According to HSE, C<sub>8</sub>H<sub>20</sub>AgBiI<sub>5</sub>N (space group P-1) has a calculated minimum direct band gap of 3.52 eV, a calculated E<sub>g</sub> (with SOC) of 2.41 eV and a calculated lowest direct energy gap with spin–orbit effects of 2.41 eV.
At the MACE-MPA-0 (machine-learned potential) level, Hf2W2N3 (space group Imm2) (-3% biaxial strain in the (010) plane, other dimensions held) shows an E<sub>strain</sub> of 48.07 meV per atom and an average in-plane stress (σ<sub>xx</sub> + σ<sub>yy</sub>)/2 (tensile > 0) of -23.77 GPa.
According to r²SCAN+U, MnAcAsO<sub>6</sub> (space group P312) has an electric field gradient V<sub>zz</sub> at Mn of 1.38 ×10²¹ V/m², a quadrupole asymmetry parameter for manganese of 0.01, a magnitude of C<sub>Q</sub>(Mn) of 11.0 MHz, a maximum manganese nuclear quadrupole resonance (NQR) frequency of 3.30 MHz, an electric field gradient V<sub>zz</sub> at Ac of -40.5 ×10²¹ V/m² and a quadrupole asymmetry parameter for actinium of 0.00.
At the r²SCAN level, Ga<sub>4</sub>ZrY (space group I-4m2) shows an electric field gradient V<sub>zz</sub> at Y of 1.48 ×10²¹ V/m², a quadrupole asymmetry parameter for yttrium of 0.00, an electric field gradient V<sub>zz</sub> at Zr of -0.11 ×10²¹ V/m², a quadrupole asymmetry parameter for zirconium of 0.00, a magnitude of C<sub>Q</sub>(Zr) of 0.468 MHz and a maximum zirconium nuclear quadrupole resonance (NQR) frequency of 0.140 MHz.
At the r²SCAN+rVV10 level, the CoAl(100)/SrBi<sub>2</sub>Ta<sub>2</sub>O<sub>9</sub>(100) interface shows a closest atomic contact across the interface of 1.84 Å and an interface dipole (ID) of -1.35 eV.
According to r²SCAN, Rb2AgYF6 (space group P21/c) has a r²SCAN bandgap excluding SOC of 3.61 eV.
At the r²SCAN level, CrPd2Cu2 (space group C2/m) shows a plasma frequency ω<sub>p</sub> of 3.78 eV, a Fermi velocity v<sub>F</sub> (rms) of 4.34 ×10⁵ m/s, a ρ<sub>0</sub> × λ of 16.1 ×10⁻¹⁶ Ω m², a smallest intraband plasma frequency of 2.95 eV, a max. plasma freq. of 4.49 eV and a ρλ along the most favorable axis of 11.8 ×10⁻¹⁶ Ω m².
According to r²SCAN+rVV10, the Sn(110)/NiSi<sub>2</sub>(110) interface, coincidence cell 3 has an ideal work of separation of 1.54 J m-2, a closest atomic contact across the interface of 2.54 Å and a contact potential difference V<sub>CPD</sub> of -0.209 eV.
At the r²SCAN level, V4WCr3 (space group Pmmm) shows a reflectivity at 450 nm of 57 %, a reflectivity at 550 nm of 55 %, a reflectivity at 633 nm of 54 % and a reflectivity at 650 nm of 53 %.
According to r²SCAN, MoScLaO<sub>6</sub> (space group P312) has a largest component of the Pockels tensor of 4.05 pm/V, a largest EO figure of merit n³r of 44.0 pm/V and a highest n³r normalized by the relative permittivity in the field direction of 1.26 pm/V.
At the PBEsol+DMFT level, NbS<sub>2</sub> (niobium(IV) sulfide) (space group R-3m) (+1.5% uniaxial strain along [1-100]) shows a maximum long-time d-shell magnetic moment in the paramagnetic phase of 0.163 μB, a maximum short-time (τ = 0) d-shell moment of 1.675 μB and a ratio of the quasiparticle effective mass to the band mass of 1.121.
At the r²SCAN level, Sr3Zn4Ge4 (space group Immm) shows a colour parameter L* of 80, a CIELAB a* of -3, a b* (CIELAB color) of -1 and a metric chroma C*<sub>ab</sub> of 3.
At the GGA-PBEsol level, 2H-BaNiO3 (space group P63/mmc) (+0.75% biaxial strain in the (10-10) plane) shows a cell volume per atom of 13 A^3/atom. When unstrained BaNiO3 (P63/mmc) is measured, the volume is 13.20 Å³/atom (diffraction).
According to HSE06 + SOC, holes in AgYO<sub>2</sub> (space group P6<sub>3</sub>/mmc) has a S at carrier concentration 1e+18 cm⁻³ and T = 900 K of 864 μV K⁻¹, a S at carrier concentration 1e+19 cm⁻³ and T = 900 K of 666 μV K⁻¹, a S at carrier concentration 1e+20 cm⁻³ and T = 900 K of 467 μV K⁻¹ and a S at carrier concentration 1e+21 cm⁻³ and T = 900 K of 267 μV K⁻¹.
According to r²SCAN, Al<sub>7</sub>Cu<sub>2</sub>Co (space group P4/mnc) has a density of states at the Fermi level of 0.26 per eV per atom.
According to r²SCAN+D3(BJ), H4Hg2As2BrCl (space group Pmm2) has a calculated minimum direct band gap of 2.341 eV.
At the r²SCAN + SOC level, holes in GaIn<sub>3</sub>O<sub>6</sub> (space group Ia-3) shows a S at carrier concentration 1e+18 cm⁻³ and T = 600 K of 838 μV K⁻¹, a S at carrier concentration 1e+19 cm⁻³ and T = 600 K of 640 μV K⁻¹, a S at carrier concentration 1e+20 cm⁻³ and T = 600 K of 441 μV K⁻¹ and a S at carrier concentration 1e+21 cm⁻³ and T = 600 K of 244 μV K⁻¹.
According to r²SCAN, ZrCuSiAs-type MnLaAsO has an effective mass of conduction electrons within the a–b plane of 2.9 m₀ and an electron effective mass along c of 13 m₀.
At the r²SCAN+rVV10 level, C8H4F4O (space group P21/c) shows an average QTAIM charge of C of 0.43 e, an average QTAIM charge of H of 0.11 e, an average QTAIM charge of O of -1.16 e and an average QTAIM charge of F of -0.68 e.
At the r²SCAN level, GaCuTi<sub>4</sub> (space group Cmmm) shows a reflectance trough wavelength of 400 nm and a minimum reflectance of the dip of 46 %.
According to GGA-PBEsol, Sn3Ge (space group I-42d) (on the lattice of Sn3Pb) has an average DOS within approximately ±0.2 eV of the Fermi level of 0.552 states/eV per atom.
According to r²SCAN + SOC, holes in InCuTeS (space group R3m) (remark: The undoped crystal's own electrons and holes change the coefficient by 10 μV/K or more up to 10²¹ per cm³ at 300 K, up to 10²¹ at 600 K and up to 10²¹ at 900 K, and the second set's often at heavier doping and lower temperature too. Those values, of which some even have their sign reversed, hang on the overlap, and on giving electrons and holes the same relaxation time. r2SCAN can close a real gap. HSE06 gives these bands no gap) has a peak τ-scaled power factor σS²/τ at room temperature of 0.68 ×10¹⁰ W/(m K² s), a peak τ-scaled power factor σS²/τ at 600 K of 2.1 ×10¹⁰ W/(m K² s) and a peak τ-scaled power factor σS²/τ at 900 K of 2.2 ×10¹⁰ W/(m K² s).
At the r²SCAN level, ZrHfSb (space group P4/nmm) shows a number of electrons in occupied 5d states per Hf atom of 3.3, a band center ε_5d − E<sub>F</sub> of occupied Hf states of -1.90 eV, a number of electrons in occupied 4d states per Zr atom of 3.2, a band center ε_4d − E<sub>F</sub> of occupied Zr states of -2.08 eV, a number of electrons in occupied 5s states per Sb atom of 1.4 and a band center ε_5s − E<sub>F</sub> of occupied Sb states of -10.56 eV.
At the r²SCAN with HSE06 band edges level, a Zr<sub>Lu</sub> center in Lu<sub>3</sub>B<sub>5</sub>O<sub>12</sub> (space group Pmna) (site 4e at 0.13 0 0, in the growth that favours it most) shows a defect formation energy E^f for a mid-gap Fermi level of -0.08 eV.
According to MACE-MPA-0 (machine-learned potential), BiCuO<sub>2</sub> (space group C2/m) has a formation enthalpy of -1.0 eV/atom.
At the HSE level, a H<sub>i</sub> center in Na<sub>2</sub>S<sub>2</sub>O<sub>3</sub> (disodium thiosulfate) (space group P2<sub>1</sub>/c) shows a (+/−) thermodynamic transition level above the valence band edge of 2.65 eV and a (+/−) thermodynamic transition level below the conduction band edge of 3.04 eV.
At the r²SCAN level, SnZn<sub>12</sub> (space group I4/mmm) shows an Im ε<sub>inter</sub> at ħω = 3 eV of 7.5 and an Im ε<sub>inter</sub> at ħω = 5 eV of 1.6.
At the r²SCAN with hybrid band edges level, amorphous B<sub>0.3</sub>Al<sub>0.7</sub>N on a GaN substrate (remark: a learned potential made the glass) shows a hole tunneling barrier of -0.141 eV.
At the r²SCAN + SOC level, SnPtSe<sub>4</sub> (space group P2/m) (remark: The undoped crystal's own electrons and holes change the coefficient by 10 μV/K or more up to 10¹⁸ per cm³ at 600 K and up to 10¹⁹ at 900 K, and the second set's often at heavier doping and lower temperature too. Those values hang on the gap, and on giving electrons and holes the same relaxation time. r2SCAN usually makes a gap too narrow. HSE06 gives these bands a gap of 0.86 eV) shows an intrinsic S(300 K) along the σ<sub>max</sub> axis of 313 μV K⁻¹, an intrinsic S(600 K) along the σ<sub>max</sub> axis of 125 μV K⁻¹, an intrinsic S(900 K) along the σ<sub>max</sub> axis of 57 μV K⁻¹, a 300 K undoped thermopower along the axis of second-highest σ of -313 μV K⁻¹, a 600 K undoped thermopower along the axis of second-highest σ of -239 μV K⁻¹ and a 900 K undoped thermopower along the axis of second-highest σ of -226 μV K⁻¹.
According to r²SCAN, NiCoFeV (space group Pmmm) has an average atomic basin volume of vanadium from Bader analysis of 9.4 Å³, an average atomic basin volume of iron from Bader analysis of 11.4 Å³, an average atomic basin volume of cobalt from Bader analysis of 12.1 Å³ and an average atomic basin volume of nickel from Bader analysis of 12.3 Å³.
According to r²SCAN+rVV10 with HSE06 band edges, Se vacancy in monoclinic InSe (space group C2/m) has a (2+/0) thermodynamic transition level above the valence band edge of 0.55 eV and a (2+/0) thermodynamic transition level below the conduction band edge of 1.03 eV.
According to r²SCAN, sodium neodymium ruthenium oxide (NaNd₂RuO₆) (space group P2₁/c, monoclinic) has a C<sub>44</sub> of 75.5 GPa, a C<sub>55</sub> of 57.3 GPa, a C<sub>66</sub> of 68.0 GPa, a C<sub>15</sub> of -3.6 GPa, a C<sub>25</sub> of -10.4 GPa and a C<sub>35</sub> of 12.3 GPa.